Computed values

When RbKCdO2 (I4mm) is calculated with r2SCAN, the electron DOS mass mde is 0.81 m₀, the 300 K effective density of conduction-band states NC is 1.8e+19 cm⁻³, the energy separation to the next conduction band is 3.57 eV, the hole eff. mass is 3.3 m₀, the valence-band density-of-states effective mass is 5.6 m₀ and the valence band effective density of states Nv at 300 K is 3.3e+20 cm⁻³.
We ran HSEsol on BiAl(BO3)2 (C2) and found that its V/N is 14 Å^3/atom.
When alpha-magnesium chloride is calculated with r2SCAN, the shear modulus G is 10 GPa and the Young's modulus E is 26 GPa.
We ran PBEsol on In3GaAl3P7 (R3m) and found that its minimum optical phonon frequency ω_min at the Γ point (imaginary modes negative) is 35.32 cm⁻¹.
When KSr2NpO5 (Immm) is calculated with r²SCAN+U, the size of the Sr NMR quadrupolar coupling CQ is 48.1 MHz and the maximum strontium nuclear quadrupole resonance (NQR) frequency is 7.72 MHz.
When RbTl2F3 (Pmc21) is calculated with r²SCAN+rVV10, the monolayer electron affinity is 2.12 eV, the monolayer thickness t (top to bottom atomic plane) is 8.26 Å, the centre-to-centre layer separation in the crystal is 10.36 Å and the shortest interatomic distance between layers is 3.76 Å.
We ran rev-vdW-DF2 on CaIr2Pb7 (I4/mmm) and found that its density of states within about 0.2 eV of the Fermi energy is 0.568 states/eV per atom.
When ordered Ba2CdSb1.5P0.5 (Cm) is calculated with PET-MAD-S 1.6 (machine-learned potential), the K0 is 36 GPa.
We ran r2SCAN on La2Ni4RhSi3 (P-4m2) and found that its Vzz(La) is -2.56 ×10²¹ V/m², its La quadrupolar asymmetry parameter ηQ is 0.31, its size of the La NMR quadrupolar coupling CQ is 12.7 MHz, its maximum lanthanum nuclear quadrupole resonance (NQR) frequency is 2.70 MHz, its Vzz(Rh) is 1.42 ×10²¹ V/m² and its Rh quadrupolar asymmetry parameter ηQ is 0.00.
We ran r2SCAN on LSO (LSO) and found that its E above hull is 0.0 meV/atom, its atomization energy per atom is 7.06 eV/atom and its mass per unit volume is 7.42 g cm⁻³. When Lu2SiO5 (C2/c) is measured, the density is 7.4 g/cm³ (Ce-activated scintillator).
When Rh(SH)S (R3m) is calculated with r²SCAN with spin–orbit coupling, the VB spin splitting is 18 meV and the spin splitting of the conduction band is 8 meV.
When C24H20BCs (cesium tetraphenylborate) (I-42m) is calculated with r²SCAN+rVV10, the Vzz(Cs) is -4.37 ×10²¹ V/m², the Cs quadrupolar asymmetry parameter ηQ is 0.00, the size of the Cs NMR quadrupolar coupling CQ is 0.363 MHz, the maximum cesium nuclear quadrupole resonance (NQR) frequency is 0.078 MHz, the Vzz(B) is 0.049 ×10²¹ V/m² and the B quadrupolar asymmetry parameter ηQ is 0.00.
When V5IrSi2 (P-4m2) is calculated with PBEsol, the density of states within about 0.2 eV of the Fermi energy is 0.658 states/eV per atom, the Hill shear modulus is 136.9 GPa, the E_VRH is 344.0 GPa, the elastic modulus C11 is 408.7 GPa, the elastic modulus C12 is 157.7 GPa and the elastic modulus C13 is 122.3 GPa.
We ran r2SCAN on Y2Pt4Ga3Sn (P-4m2) and found that its shear modulus G is 41.5 GPa, its Young's modulus E is 113 GPa, its Poisson ratio (ν) is 0.37, its mass per unit volume is 11.3 g cm⁻³, its bulk modulus is 140 GPa and its elastic anisotropy index Aᵁ is 0.55.
We ran PBEsol with spin–orbit coupling on Zr5GeSb3 (P63/mcm) and found that its electron–phonon mass-enhancement parameter λ is 0.37, its Σλ_ν/λ for the three lowest phonon branches (ν = 1–3) is 7 %, its superconducting critical temperature Tc is 0.17 K, its superconducting critical temperature Tc (anisotropic calculation) is 0.22 K, its McMillan superconducting critical temperature is 0.19 K and its Allen-Dynes superconducting critical temperature is 0.19 K.
When PaNiAs (P-6m2) is calculated with r2SCAN, the real permittivity ε′ at 633 nm is 14 and the imaginary dielectric function ε2(633 nm) is 21.
We ran r²SCAN+rVV10 on C5H5CdCl3N4 (P21/c) and found that its V/N is 13 Å^3/atom. When it is measured, the volume is 13.74 Å³/atom (298 K, diffraction).
When Y3AgPd2Si2Ge (Amm2) (under uniaxial strain of +2% in the [100] direction) is calculated with PBEsol, the density of states within about 0.2 eV of the Fermi energy is 0.576 states/eV per atom, the strain energy Es is 2.208 meV/atom and the stress along the uniaxial loading direction (positive for tension) is 1.889 GPa.
We ran r²SCAN+rVV10 on RbNbOCl4 (C2) and found that its Vzz(Rb) is 1.85 ×10²¹ V/m², its Rb quadrupolar asymmetry parameter ηQ is 1, its size of the Rb NMR quadrupolar coupling CQ is 5.97 MHz, its maximum rubidium nuclear quadrupole resonance (NQR) frequency is 3.44 MHz, its Vzz(Nb) is -9.88 ×10²¹ V/m² and its Nb quadrupolar asymmetry parameter ηQ is 0.27.
When RbNiPu2Se4 (Cmcm) is calculated with r²SCAN+rVV10, the ΔHf is -1.5 eV/atom.
We ran r2SCAN on PbSi3Ge4 (R3m) ((0001) in-plane biaxial strain of -2.25%, no out-of-plane cell relaxation) and found that its minimum optical phonon frequency ω_min at the Γ point (imaginary modes negative) is 31.63 cm⁻¹.
When the GeAs2 bilayer is calculated with r²SCAN+rVV10 (remark: this method failed a lab check: normal stiffness), the interlayer normal stiffness is 50.1 GPa/nm.
We ran r2SCAN on the (110) surface of CsAlTiO4 (F-43m) and found that its specific surface energy is 0.9 J/m2.
When BaPdZn11 (C2/m) is calculated with r2SCAN, the g(EF) is 0.41 per eV per atom.